DFT results

[r2SCAN with HSE06 band edges] Mg3Al14O24 in No. 8, N atom occupying an O lattice site, Wyck. 2a, frac. coords. 0.92 0 0.3: zero-phonon line for electron capture in charge state 0 = 4.71 eV, relaxation energy for electron capture in charge state 0 = 1.51 eV, mean phonon energy Eph for capture of an electron by the 0 charge state = 80 meV, lower limit of the Huang-Rhys parameter for electron capture at q = 0 = 18.8, photoluminescence peak energy for radiative recombination of a conduction-band electron with the defect in charge state 0 = 3.20 eV
[r²SCAN] RbZn4P3 in R-3m: mean atomic volume = 20.6 Å³/atom [experimental value: RbZn4P3 (P4/mmm): volume 20.74 Å³/atom (200 K, diffraction)]
[r²SCAN] TbMoO4Cl in No. 12: magnitude of CQ(Cl) = 7.52 MHz, highest NQR transition frequency for Cl = 3.88 MHz
[r2SCAN+rVV10 shifted to the HSE06 gap] Tl2CuSnS4 in No. 82: zero-frequency electronic refractive index = 3.14, high-frequency dielectric constant ε∞ = 9.85, refractive index at 589 nm = 2.90, long-wavelength birefringence = 0.709, Δn(589 nm) = 0.468, direct absorption edge (α = 1 μm⁻¹) = 1.24 eV
[r2SCAN+rVV10] RhAu2Bi8 in C2/m: Fermi-level DOS projected onto Rh 4d orbitals (per eV per Rh atom) = 0.50, Fermi-level DOS projected onto Au 5d orbitals (per eV per Au atom) = 0.10, Fermi-level DOS projected onto Bi 6s orbitals (per eV per Bi atom) = 0.048, Fermi-level DOS projected onto Bi 6p orbitals (per eV per Bi atom) = 0.46
[optB86b-vdW] LuNbS4 in No. 15 (remark: doubtful: it includes the strain energy of another functional's geometry): heat of formation = -1.45 eV atom⁻¹
[SevenNet-l3i5 (machine-learned potential)] NaAu3TiTe4 in No. 215 (remark: without LO-TO splitting): maximum zone-center phonon frequency (no LO-TO splitting) = 224 cm⁻¹
[r2SCAN+rVV10] BaBiBSe4 in No. 12: average Bader volume of Ba = 27.6 Å³, average Bader volume of Bi = 26.5 Å³, average Bader volume of B = 7.1 Å³, average Bader volume of Se = 33.7 Å³
[r²SCAN] ScIr4CuGa2 in No. 123: average Bader volume of Sc = 8.7 Å³, average Bader volume of Ir = 18.4 Å³, average Bader volume of Cu = 9.7 Å³, average Bader volume of Ga = 10.4 Å³
[r²SCAN] Rh2VSn in No. 139: per-axis rms displacement of Rh atoms from equilibrium at 298 K = 0.074 Å, per-axis rms displacement of V atoms from equilibrium at 298 K = 0.071 Å, per-axis rms displacement of Sn atoms from equilibrium at 298 K = 0.069 Å
[r2SCAN+rVV10] ThNBr in No. 129, evaluated at temperature T = 600 K: size of cubic forces relative to harmonic forces in per cent for classical thermal motion = 16, four-phonon share of heat-carrying phonon scattering in per cent = 15, percentage of lattice thermal conductivity from wave-like tunnelling = 3
[HSE06+BSE] C6H12N2PdS4 in No. 2, (100)-plane biaxial strain: -3%: energy of the first bright exciton = 2.444 eV
[r2SCAN+rVV10] Fm-3m LaBi(100)/Pbca ZnAs(100) junction (remark: this method failed a lab check: work of separation): work of separation W_sep = 0.66 J/m²
[r²SCAN] Y5Mg16Cu5 in No. 63: average partial charge on yttrium by Bader partitioning = 1.46 e, average partial charge on magnesium by Bader partitioning = 0.52 e, average partial charge on copper by Bader partitioning = -3.12 e
[r²SCAN] ZrTiPt6 in No. 123: ħω_p = 2.09 eV, rms band velocity at the Fermi level = 3.91 ×10⁵ m/s, product of resistivity and mean free path = 53.3 ×10⁻¹⁶ Ω m², smallest principal plasma frequency = 2.04 eV, largest principal plasma frequency = 2.12 eV, ρλ product along the best axis = 51.2 ×10⁻¹⁶ Ω m²
[r²SCAN] InGa2Al3As6 in No. 156, (0001)-plane biaxial strain: +1.5%: frequency of the lowest Γ-point optical mode (negative values denote imaginary frequencies) = 36.30 cm⁻¹